DFT-r2SCAN gives monoclinic Al2GeO5 (space group C2/c) a B0 of 236 GPa.
r2SCAN+rVV10, averaged at 300 K predicts that monoclinic Bi2TlNaS4 (space group C2/m) has a direction-averaged hole mass of 0.38 mₑ.
DFT-PBEsol gives wurtzite CdS (space group P63mc) an a-axis length of 4.130 Å, a unit-cell edge length c of 6.721 Å, a calculated density of 4.833 g cm⁻³, an average nearest-neighbor distance ⟨dNN⟩ of 2.525 Å, a smallest first-neighbour distance of sulfur of 2.525 Å and a d_max from S to its first coordination shell of 2.530 Å. Measurements on it find a = 4.136, c = 6.714 Å (hexagonal, 300 K) and a density of 4.9 g/cm³ (greenockite, 298 K).
PET-OMAD-S (machine-learned potential) predicts that rhombohedral HgCdTe2 (space group R3m) has a cell volume per atom of 34.4 A^3/atom.
r2SCAN+D3(BJ) gives rock-salt AgBr (space group Fm-3m) a cell volume per atom of 23.6 A^3/atom. When it is measured, the volume is 24.04 Å³/atom (diffraction).
DFT-PBE gives tetragonal Mn3Rb2Cl12 (space group P-4) a calculated density of 2.52 g cm⁻³, an energy relative to the most stable decomposition products of 86 meV per atom, a cohesive energy of the solid of 2.97 eV per atom and a density of states at the Fermi level of 0.17 per eV per atom.
DFT-r2SCAN predicts that Ag5Pb2O6 (space group P-3m1) has a net magnetization of 0.00 μB per atom.
DFT-PBEsol predicts that B1 NaI has a cell volume per atom of 32.9 A^3/atom. When NaI (Fm-3m) is measured, the volume is 33.90 Å³/atom (diffraction).